DFT results

Crystal, Space group, System, Method, Remark, Result, measured
Ba3TaAs4, Pnma, -, r²SCAN+rVV10, -, orbital-resolved DOS at E_F for Ba 5d (eV⁻¹ per Ba atom) 0.056; orbital-resolved DOS at E_F for Ta 5d (eV⁻¹ per Ta atom) 0.24; orbital-resolved DOS at E_F for As 4s (eV⁻¹ per As atom) 0.012; orbital-resolved DOS at E_F for As 4p (eV⁻¹ per As atom) 0.14, -
PtCu5Al6, Immm, -, r²SCAN, -, Re(ε) at 633 nm -15; imaginary part of the dielectric constant at a wavelength of 633 nm 31, -
BaAlGaPo4, I222, -, PET-MAD-S 1.6 (machine-learned potential), -, ΔE_f -0.76 eV per atom, -
MoPt2-type WPt2, -, -, r²SCAN, -, stiffness coefficient c44 201 GPa; stiffness coefficient c55 98.9 GPa; stiffness coefficient c66 179 GPa, -
zinc oxide, R3m, "(10-10)-plane biaxial strain: -3%, cell clamped out of plane", r²SCAN, -, reciprocal of the direction-averaged inverse hole effective mass 0.580 m0; strain energy per atom 23.57 meV/atom; mean biaxial stress (tension positive) -11.19 GPa, "unstrained ZnO (wurtzite, P63mc): hole mass = 0.59 m_e"
AuBi2Te, R-3m, -, r²SCAN+rVV10, -, ΔE_f -0.06 eV per atom, -
BaMgIn2Ga, I-4m2, -, r²SCAN, -, magnitude of e²qQ/h at the Mg site 6.81 MHz; highest nuclear quadrupole resonance frequency of magnesium 2.04 MHz; principal EFG component V_zz at the In site -5.64 ×10²¹ V/m²; EFG asymmetry parameter η at the In site 0.81; magnitude of e²qQ/h at the In site 105 MHz; highest nuclear quadrupole resonance frequency of indium 16.6 MHz, -
LaSiO glass (atomic ratio La:Si:O = 18.2:18.2:63.6), -, phosphorus at the lanthanum position, HSE, this method missed its lab check; a learned potential made the glass, site-to-site standard deviation of the vertical transition level (+1 → 0) relative to the valence band maximum 0.16 eV; site-to-site standard deviation of the vertical transition level (0 → +1) relative to the valence band maximum 0.22 eV; site-to-site standard deviation of the vertical transition level (-1 → 0) relative to the valence band maximum 0.57 eV, -
Na3CrN3, Cmc21, -, r²SCAN, -, E_hull 0.0 meV/atom; cohesive energy 3.47 eV per atom; density 2.82 g/cm^3, -
V2FeCo, P4/mmm, -, r²SCAN, -, n(V 3d) per atom summed over filled states 4.0; occupied V 3d band center relative to the Fermi level -2.21 eV; n(Fe 3d) per atom summed over filled states 6.8; occupied Fe 3d band center relative to the Fermi level -2.71 eV; n(Co 3d) per atom summed over filled states 7.7; occupied Co 3d band center relative to the Fermi level -2.71 eV, -
Cu2Mn3Sn(PO4)6, P1, -, r²SCAN+U, -, stiffness coefficient c24 6.8 GPa; stiffness coefficient c25 -1.0 GPa; stiffness coefficient c26 28.9 GPa; stiffness coefficient c34 6.3 GPa; stiffness coefficient c35 -12.2 GPa; stiffness coefficient c36 15.1 GPa, -
potassium dithionate, P321, -, r²SCAN, -, valence-band separation E_v1 − E_v2 0.00 eV, -
ScBi2S4, R-3m, -, HSE, -, density of states within about 0.2 eV of the Fermi energy 0.333 states/eV per atom, -
Ti2NbGe2, P4/mbm, -, HSE, doubtful: it includes the strain energy of another functional's geometry, ΔE_f -0.72 eV per atom, -
"Ge–As–Se glass (18 at.% Ge, 32 at.% As and 50 at.% Se)", -, -, r²SCAN+D3, a learned potential made the glass, formation energy per atom -0.070 eV per atom, -
K4Sm3BiS8, R-3m, -, r²SCAN+rVV10, -, closest Sm–S contact distance 2.82 Å; closest Bi–S contact distance 2.84 Å; closest K–S contact distance 3.17 Å, -
Nb17V6Tc8O16, I4/mmm, -, r²SCAN, -, shear modulus of elasticity 144 GPa; elastic modulus 365 GPa, -
strontium zinc oxide, Pnma, "nitrogen at the oxygen position, growth environment most conducive to this defect, lattice site 4c (0.26, 0.25, 0.46)", r²SCAN with HSE06 band edges, -, energy of formation for net charge +1 with the electron chemical potential at the VBM 1.44 eV; energy of formation for net charge 0 with the electron chemical potential at the VBM 2.31 eV; energy of formation for net charge -1 with the electron chemical potential at the VBM 4.42 eV, -
α-vanadium pentoxide, -, strained +1.5% in shear between [001] and [010], DD-RSH-CAM, -, theoretical band-gap energy 4.29 eV, unstrained V2O5 (Pmmn): band gap = 2.1 eV
pyrite-type tin dioxide, Pa-3, [111] axis strained uniaxially by +0.5%, N12, -, volume 11.0 A^3/atom, unstrained SnO2 (P42/mnm): volume = 11.97 Å³/atom (diffraction)
Fe2Rh4ZnGa, P4/mmm, -, r²SCAN, -, ⟨V_Bader⟩(Fe) 10.1 Å³; ⟨V_Bader⟩(Rh) 16.2 Å³; ⟨V_Bader⟩(Zn) 10.5 Å³; ⟨V_Bader⟩(Ga) 10.9 Å³, -
ThMn2Si2, I4/mmm, -, r²SCAN, -, stiffness coefficient c11 202 GPa; stiffness coefficient c12 74.9 GPa; stiffness coefficient c13 57.3 GPa; stiffness coefficient c33 174 GPa; stiffness coefficient c44 88.8 GPa; stiffness coefficient c66 89.4 GPa, -
"cubic Nb3Sn(100) with a tetragonal NbAs(001) overlayer, coincidence cell 3", -, -, r²SCAN+rVV10, -, minimum interfacial distance 2.62 Å, -
CaGa2S4, Fddd, interstitial Ga, HSE, -, ε(+3/+1) − E_v 0.85 eV; E_c − ε(+3/+1) 3.10 eV; ε(+1/−1) − E_v 3.05 eV; E_c − ε(+1/−1) 0.90 eV, -